First-principles data

TiZrSr2O6 (Fm-3m)
functional: r2SCAN shifted to the HSE06 gap
refractive index in the long-wavelength limit: 2.08
electronic dielectric constant: 4.34
real part of the complex refractive index at 589 nm: 2.14
Abbe's number: 27
photon energy hν at the 1 per micron onset of direct absorption: 4.38 eV
calculated absorption onset energy minus bandgap: 0.39 eV

CuMg31O32 (Pm-3m)
functional: r2SCAN shifted to the HSE06 gap
refractive index in the long-wavelength limit: 1.65
electronic dielectric constant: 2.71
real part of the complex refractive index at 589 nm: 1.66
Abbe's number: 75
photon energy hν at the 1 per micron onset of direct absorption: 4.95 eV
calculated absorption onset energy minus bandgap: 1.60 eV

Mn2CdPbF8 (Cmmm)
functional: r2SCAN+U shifted to the HSE06 gap
refractive index in the long-wavelength limit: 1.60
electronic dielectric constant: 2.55
real part of the complex refractive index at 589 nm: 1.62
optical anisotropy Δn in the long-wavelength limit: 0.031
birefringence at 589 nm: 0.033
Abbe's number: 40

SrB2O4 (Cc)
functional: r2SCAN shifted to the HSE06 gap
refractive index in the long-wavelength limit: 1.65
electronic dielectric constant: 2.74
real part of the complex refractive index at 589 nm: 1.67
optical anisotropy Δn in the long-wavelength limit: 0.032
birefringence at 589 nm: 0.032
Abbe's number: 78
experiment: SrB2O4 (Pbcn): refractive index 1.65 (powder, at 589 nm, middle principal value, grain immersion)